First-principles data

PET-OMat-S (machine-learned potential) gives C4Ca3Co (space group C2/m) (under biaxial strain of +0.5% in the (100) plane) (remark: doubtful: it relaxed to a cell whose proportions differ from the given one's by over 8%) a lowest optical phonon at the zone centre (negative if imaginary) of 101.8 cm⁻¹.
DFT-r2SCAN predicts that BaO4 (space group P2_1/c) has a nearest neighbours (O–O) of 1.32 Å and a nearest neighbours (Ba–O) of 2.73 Å.
rev-vdW-DF2 gives OZr4 (space group Pm-3m) a lowest optical phonon at the zone centre (negative if imaginary) of 152.5 cm⁻¹.
DFT-r2SCAN predicts that MoN (space group P6_3/mmc) has a resistivity times mean free path along worst axis of 25.1 ×10⁻¹⁶ Ω m².
r2SCAN+rVV10 predicts that ClGaO (space group Pmmn) (absolute temperature 300 K) has a frequency below which heat is carried in 100 nm grains (50%) of 83 cm-1 and a frequency below which heat is carried in 100 nm grains (90%) of 269 cm-1.
DFT-HSE06 predicts that Cr3O13P3 (space group P2_1/m) has a calculated band gap of 0.0 eV.
DFT-r2SCAN gives SnTi6Zn (space group P4/mmm) (-1% uniaxial strain parallel to [001]) a mean transverse strain of 0.389 %.
PET-OMat-S (machine-learned potential) predicts that RuSc2Zn2 (space group I4/mmm) has a volume of 17 Å³ per atom.
DFT-HSE06 predicts that BaO6Pt2 (space group P-31m) has a calculated band gap of 0.0 eV.
DFT-r2SCAN gives Ir5Nb2Ni (space group Amm2) an elastic constant (C11) of 603 GPa, an elastic constant (C12) of 179 GPa, an elastic constant (C13) of 198 GPa, an elastic constant (C22) of 568 GPa, an elastic constant (C23) of 194 GPa and an elastic constant (C33) of 545 GPa.
When BrNaO3 (P213) is measured, the formation enthalpy is -0.6925 eV/atom (298.15 K, National Bureau of Standards evaluation of thermochemical measurements). DFT-r2SCAN predicts that BrNaO3 (space group P2_13) has a formation energy of -0.6 eV per atom.
r2SCAN with HSE06 band edges predicts that Al on Zn's site in chalcopyrite ZnSiAs2 (space group I-42d) (in the growth that favours it most) (remark: further charges may be stable) has a formation energy with Fermi level at valence band top (charge +1) of -0.34 eV and a formation energy with Fermi level at valence band top (charge 0) of 1.39 eV.
DFT-HSE06 predicts that alpha-Al2O4Sr has a lattice thermal conductivity along a at 300 K by the Boltzmann equation in HSE06 of 2.71 W/(m K), a lattice thermal conductivity along b at 300 K by the Boltzmann equation in HSE06 of 2.33 W/(m K), a lattice thermal conductivity along c at 300 K by the Boltzmann equation in HSE06 of 2.73 W/(m K), a free path beyond which half of the heat is carried at 300 K by the Boltzmann equation in HSE06 of 29.7 nm, a mean lattice thermal conductivity with one isotope of each element at 300 K by the Boltzmann equation in HSE06 of 2.60 W/(m K) and a share of the heat-carrying phonons' scattering that is by four-phonon collisions at 300 K by the Boltzmann equation in HSE06 of 9.0 %.
DFT-HSE06 gives Bi2O2Te (space group I4/mmm) a calculated widest gap near the Fermi level of 0.250 eV and a calculated gap between filled and empty levels of 0.250 eV.
r2SCAN+rVV10 shifted to the HSE06 gap gives Br6RbScZn (space group P312) an onset of direct absorption at 1 per μm of 4.29 eV, a calculated onset above band gap of 0.01 eV, an onset of direct absorption at 10 per μm of 4.54 eV, a direct absorption at 589 nm of 0.00 per μm and an efficiency of an ideal solar cell 0.5 μm thick by direct absorption of 0.0 %.
r2SCAN+rVV10 gives Ag2Se4Te (space group Pbam) a colour CIELAB (L*) of 74, a colour CIELAB (a*) of 1, a colour CIELAB (b*) of 3 and a colour CIELAB (C*) of 4.
DFT-r2SCAN predicts that a Ti dopant on a Ga site adjacent to a Zr dopant on a Ga site in monoclinic Ga2O3 has a transition level above valence band (+2/+1) of 2.59 eV.
r2SCAN+rVV10 predicts that cubic elpasolite Cs2F6NaY has a magnetic moment of 0.0 μB per atom.
DFT-r2SCAN predicts that GaRu3Sc2 (space group R-3m) has a states at the Fermi level of 0.62 per eV per atom.
DFT-r2SCAN gives Cu2Pd6Sb (space group C2/m) a mean interband ε2 from 800 to 2500 nm of 47.
r2SCAN with spin–orbit coupling gives TaVIr2Ge2 (space group Pm) a valence spin splitting of 0.00 meV, a valence spin splitting coefficient α of 0.08 eV Å and a conduction spin splitting of 0.00 meV.
DFT-r2SCAN gives a neutral Ga self-interstitial in As2GaLiO7 (space group C2) (calculated in a cell of 33 atoms) a largest shift of a host atom of 1.738 Å.
DFT-HSE06 gives CTe5Y6 (space group C2/m) a calculated band gap of 0.0 eV.
r2SCAN+rVV10 predicts that Br6CsDySr (space group P-31c) has an electron mass (in the ab plane) of 6.5 m_e and an electron mass (along c) of 13 m_e.
r2SCAN and r2SCAN+rVV10 gives P2Sr4Te (space group Fd-3m) a static dielectric constant of 9.
r2SCAN+rVV10 gives AlCr4LiTe8 (space group F-43m) a bulk over shear modulus of 2.15, a longitudinal sound speed of 3.83 km/s, a transverse sound speed of 2.05 km/s, a mean sound speed of 2.29 km/s, a Debye temperature of 229 K and a minimum lattice thermal conductivity of 0.50 W/(m K).
DFT-r2SCAN predicts that CrSbTe (space group P2_13) (remark: may be too low, without LO-TO splitting) has a highest phonon frequency of 230 cm-1.
DFT-HSE06 predicts that Na4Pm3S8Y (space group R-3m) (remark: 4f levels left out) has a calculated band gap of 3.1 eV.
r2SCAN+rVV10 gives BeCl5Cs3 (space group I4/mcm) an energy above hull of 3 meV/atom, a cohesive energy of 3.64 eV/atom and a density of 3.42 g/cm³.
r2SCAN+rVV10 gives BiAlO3(11-20) deposited on Si(110) a shortest distance across of 1.67 Å.
DFT-r2SCAN gives CaGeSe2 (space group Pmc21) an energy above hull of 64 meV/atom, a cohesive energy of 3.97 eV/atom and a density of 4.69 g/cm³.
r2SCAN+rVV10 gives O7P2Te (space group P-1) (absolute temperature 600 K) a frequency below which heat is carried in 100 nm grains (50%) of 66 cm-1 and a frequency below which heat is carried in 100 nm grains (90%) of 487 cm-1.